Simulation summary

manganese(II) phosphide (space group P-4m2, tetragonal); r2SCAN meta-GGA; volume 18.3 Å³ per atom
Ti2Au3Sn3 (space group Imm2, orthorhombic); r2SCAN meta-GGA; volume 23.2 Å³ per atom
B11 ZrAg, +3.6% uniaxial deformation along [110]; DFT (PBEsol); volume 19.7 Å³ per atom [measured: unstrained ZrAg (P4/nmm): volume 19.85 Å³/atom (diffraction)]
LiBGeO4 (space group I-4); r²SCAN+D3(BJ); volume 10.0 Å³ per atom [measured: volume 9.99 Å³/atom (diffraction)]
Gd2O (space group R-3m, rhombohedral); r2SCAN meta-GGA; volume 21.6 Å³ per atom
TiAgIn2 (space group P3m1, trigonal); MACE-MPA-0 (machine-learned potential); volume 21.1 Å³ per atom
Na8Ni3Ga4 (space group P4/nmm, tetragonal); r²SCAN+rVV10; volume 25.8 Å³ per atom
YScCl3 (space group C2/m, monoclinic); HSEsol; volume 25.2 Å³ per atom
wurtzite AlN (space group P63mc), -0.75% biaxial strain in the (0001) plane; AM05; volume 10.4 Å³ per atom [measured: unstrained AlN (P63mc): volume 10.43 Å³/atom (diffraction)]
tin antimonide (space group I4mm, tetragonal); DFT (PBEsol); volume 29.3 Å³ per atom [measured: SnSb (Fm-3m): volume 28.79 Å³/atom (diffraction)]
CaZrO3 (space group R3c); DFT (PBEsol); volume 13.1 Å³ per atom [measured: CaZrO3 (Pm-3m): volume 12.99 Å³/atom (diffraction)]
lithium borocarbide (space group P63/mmc, hexagonal), +1% uniaxial deformation along [1-100]; DFT (PBE); volume 7.7 Å³ per atom
Cu2BeZn (space group P4/mmm); DFT (PBE); volume 11.4 Å³ per atom
RuIrAgMo (space group P3m1, trigonal); r2SCAN meta-GGA; volume 15.1 Å³ per atom
B2NAs (space group P-4m2, tetragonal); r2SCAN meta-GGA; volume 9.6 Å³ per atom
Pt4B (space group Pmma, orthorhombic); r2SCAN meta-GGA; volume 14.5 Å³ per atom
PbZnS2 (space group R3m, rhombohedral); DFT-LDA; volume 24.7 Å³ per atom
Al8Te2Se3S3 (space group Cm, monoclinic); PET-OMAD-S+D3(BJ) (machine-learned potential); volume 23.6 Å³ per atom
Na2NiO2 (space group I4/mmm, tetragonal); r²SCAN+rVV10; volume 13.6 Å³ per atom [measured: Na2NiO2 (Cmc21): volume 11.84 Å³/atom (diffraction)]
bcc tungsten, biaxially strained by -2% in the (111) plane; EAM (force field); volume 15.1 Å³ per atom [measured: unstrained W (Im-3m): volume 15.85 Å³/atom (diffraction)]
Cu2HgTiS4 (space group I-42m, tetragonal); DFT (PBE); volume 20.8 Å³ per atom
LiTi2O4 (space group Imm2, orthorhombic); r2SCAN meta-GGA; volume 9.9 Å³ per atom [measured: LiTi2O4 (Fd-3m): volume 10.55 Å³/atom (diffraction)]
MnCoNi (space group I4mm, tetragonal); MEAM (force field); volume 11.4 Å³ per atom
SrPaN2 (space group R-3m, rhombohedral); r2SCAN meta-GGA; volume 16.7 Å³ per atom